Computed values

1. Al<sub>4</sub>CuIr<sub>3</sub>Y<sub>2</sub> in P-4m2, No. 115: DFT (r2SCAN) volume 17.6 Å³/atom
2. Ni3Cu2Al3 in P-1: DFT (r2SCAN) volume 11.8 Å³/atom
3. Pt<sub>2</sub>NiCo in Pmmm, No. 47, SL with (m, n) = (3, 3): EAM (force field) volume 12.7 Å³/atom
4. antimony sulfobromide in Pnma, No. 62: r²SCAN+rVV10 volume 26.8 Å³/atom; vs experimental value: volume = 26.18 Å³/atom (diffraction)
5. V<sub>3</sub>Fe<sub>2</sub>CuO<sub>12</sub> in P-1, No. 2: r²SCAN+U volume 12.8 Å³/atom
6. AlGaHgTe<sub>4</sub> in I-4, No. 82: DFT (r2SCAN) volume 32.9 Å³/atom
7. Bi2Si3S9 in P63/m: HSE06+D3 volume 24.7 Å³/atom
8. C<sub>3</sub>H<sub>9</sub>Cl<sub>2</sub>PPt in P2<sub>1</sub>/c, No. 14: r²SCAN+rVV10 volume 11.8 Å³/atom; vs experimental value: volume = 12.46 Å³/atom (293 K, diffraction)
9. Pb2NH in P-3m1: DFT (r2SCAN) volume 17.6 Å³/atom
10. UNiS<sub>3</sub> in Pnma, No. 62: DFT (r2SCAN) volume 18.6 Å³/atom
11. CaNi4O8 in R-3m, +1% biaxial strain in the (0001) plane: SevenNet-l3i5 (machine-learned potential) volume 12.4 Å³/atom
12. Au<sub>2</sub>ZnMgK<sub>2</sub>Se<sub>4</sub> in C222, No. 21: hybrid DFT (HSE06) volume 27.7 Å³/atom
13. Sn<sub>2</sub>ScTlCl<sub>8</sub> in P-1, No. 2: r²SCAN+rVV10 volume 27.0 Å³/atom
14. Zn<sub>2</sub>Sr<sub>3</sub>Sb<sub>4</sub> in C2/m, No. 12: DFT (r2SCAN) volume 30.2 Å³/atom
15. GaMg<sub>2</sub>NaS<sub>4</sub> in I-42m, No. 121: DFT (r2SCAN) volume 22.8 Å³/atom
16. BiBaO<sub>2</sub>Br in Pnma, No. 62: r²SCAN+rVV10 volume 22.6 Å³/atom
17. TiWSi<sub>3</sub>C<sub>5</sub> in P3m1, No. 156: HISS volume 11.2 Å³/atom
18. MgCuO2 in P4/mmm: OFR2 volume 9.9 Å³/atom
19. FeMnS<sub>2</sub> in P-4m2, No. 115: r²SCAN+rVV10 volume 19.0 Å³/atom
20. Zr2SnSb3 in P-4m2: DFT (r2SCAN) volume 24.2 Å³/atom
21. Mg3CdHf4Co6 in Pm: rVV10 volume 16.6 Å³/atom
22. lanthanum zirconate in Fd-3m, No. 227: optB88-vdW volume 14.4 Å³/atom; vs experimental value: volume = 14.35 Å³/atom (diffraction)
23. Ni<sub>5</sub>Sr in P6/mmm, No. 191: DFT (r2SCAN) volume 14.2 Å³/atom
24. Zn<sub>3</sub>Ce in Pnma, No. 62: DFT (r2SCAN) volume 19.3 Å³/atom